Within r²SCAN, monoclinic Y5ScAs6 (space group C2/m, monoclinic) is found to have an energy above hull of 15 meV/atom, a cohesive energy of 5.25 eV/atom, a states at Fermi level of 0.08 per eV per atom, an unenhanced Sommerfeld coefficient of 2.3 mJ/(mol K²) and a density of 5.41 g/cm³.

tetragonal Ta2Pd9Sn (space group P4/mmm, tetragonal) was studied in r²SCAN, where its energy above hull equals 55 meV/atom, its cohesive energy equals 5.11 eV/atom, its states at Fermi level equals 0.59 per eV per atom, its unenhanced Sommerfeld coefficient equals 16.6 mJ/(mol K²), its density equals 12.8 g/cm³ and its formation energy with spin-orbit coupling equals -0.437 eV/atom.

triclinic Bi3IrO7 (space group P-1, triclinic) was studied in r²SCAN, where its energy above hull equals 0.0 meV/atom, its cohesive energy equals 4.25 eV/atom, its states at Fermi level equals 0.10 per eV per atom, its unenhanced Sommerfeld coefficient equals 2.5 mJ/(mol K²), its density equals 9.69 g/cm³ and its formation energy with spin-orbit coupling equals -1.060 eV/atom.

tetragonal LaCdSnH (space group P4/nmm, tetragonal) was studied in r²SCAN, where its energy above hull equals 0.0 meV/atom, its cohesive energy equals 3.30 eV/atom, its states at Fermi level equals 0.07 per eV per atom, its unenhanced Sommerfeld coefficient equals 0.64 mJ/(mol K²), its density equals 7.27 g/cm³ and its formation energy with spin-orbit coupling equals -0.652 eV/atom.

tetragonal Y2PdIn (space group P4/mmm, tetragonal) was studied in r²SCAN, where its energy above hull equals 105 meV/atom, its cohesive energy equals 4.38 eV/atom, its states at Fermi level equals 0.50 per eV per atom, its unenhanced Sommerfeld coefficient equals 4.72 mJ/(mol K²) and its density equals 6.88 g/cm³.

Tb2Mo3Si4 (space group P21/c) was studied in r²SCAN, where its energy above hull equals 0.0 meV/atom, its states at Fermi level equals 0.34 per eV per atom, its unenhanced Sommerfeld coefficient equals 7.11 mJ/(mol K²) and its density equals 7.88 g/cm³.

Within r²SCAN, tetragonal Ca2Au4Ga3Sn (space group P-4m2, tetragonal) is found to have an energy above hull of 16 meV/atom, a cohesive energy of 3.54 eV/atom, a states at Fermi level of 0.38 per eV per atom, an unenhanced Sommerfeld coefficient of 8.9 mJ/(mol K²), a density of 9.36 g/cm³ and a formation energy with spin-orbit coupling of -0.592 eV/atom.

As measured, YNiGe3 (Cmmm) has a Sommerfeld coefficient of 3.6 mJ/(mol K²) (from the heat capacity, on a single crystal). Within r²SCAN, orthorhombic YNiGe3 (space group Cmmm, orthorhombic) is found to have an energy above hull of 0.0 meV/atom, a cohesive energy of 4.69 eV/atom, a states at Fermi level of 0.25 per eV per atom, an unenhanced Sommerfeld coefficient of 2.95 mJ/(mol K²) and a density of 6.80 g/cm³.